{"compound": "AlB2-type B₂Cr", "system": "(112̄0) biaxial strain, ε_∥ = +2.25%, ε_⊥ = 0", "method": "r²SCAN+SOC", "magnetic moment per atom [μB/atom]": 0.70}
{"compound": "STa₂", "space_group": "P4/nmm", "method": "vdW-DF3-opt2", "magnetic moment per atom [μB/atom]": 0.00}
{"compound": "Co₂FeV", "space_group": "R3̄m", "method": "DFT (r2SCAN)", "magnetic moment per atom [μB/atom]": 0.79}
{"compound": "B₂FeMn", "space_group": "Pmn2₁", "lab value": "B2FeMn (alloy, Pnma): saturation moment per atom = 0.6816 μB (magnetometry)", "method": "DFT (r2SCAN)", "magnetic moment per atom [μB/atom]": 1.04}
{"compound": "Ga₂GeN₄Zn", "space_group": "I4̄2m", "method": "DFT (r2SCAN)", "magnetic moment per atom [μB/atom]": 0.00}
{"compound": "GdNi3", "space_group": "R-3m", "lab value": "saturation moment per atom = 1.655 μB (polycrystal, 2 K, SQUID hysteresis loops)", "method": "DFT (r2SCAN)", "magnetic moment per atom [μB/atom]": 1.64}
{"compound": "AsBi₄O₄Te", "space_group": "Cmmm", "method": "DFT (r2SCAN)", "magnetic moment per atom [μB/atom]": 0.03}
{"compound": "MnPt₇", "space_group": "I4/mmm", "method": "DFT (r2SCAN)", "magnetic moment per atom [μB/atom]": 0.67}
{"compound": "CrRuO5", "space_group": "P4/n", "method": "HSE06+D3", "magnetic moment per atom [μB/atom]": 0.00}
{"compound": "MnCo2Al3", "space_group": "P4/mmm", "system": "(110) surface, 4.0 Å film", "method": "DFT (r2SCAN)", "magnetic moment per atom [μB/atom]": 1.09}
{"compound": "AuCoNSr₂", "space_group": "P4/mmm", "method": "DFT (r2SCAN)", "magnetic moment per atom [μB/atom]": 0.00}
{"compound": "ScRh3B", "space_group": "Pm-3m", "method": "DFT (r2SCAN)", "magnetic moment per atom [μB/atom]": 0.00}
{"compound": "Au₄Sc₃", "space_group": "I4/mmm", "method": "DFT (r2SCAN)", "magnetic moment per atom [μB/atom]": 0.00}
{"compound": "Ba24SnNb15O64", "space_group": "R3m", "method": "DFT (r2SCAN)", "remark": "the magnetic order is undecided", "magnetic moment per atom [μB/atom]": 0.01}
{"compound": "kappa-Ga₂O₃", "space_group": "Pna2₁", "method": "DFT (PBEsol)", "magnetic moment per atom [μB/atom]": 0.00}
{"compound": "Co₂O₃Sc₂Se₂", "space_group": "Immm", "method": "r²SCAN+U", "magnetic moment per atom [μB/atom]": 0.00}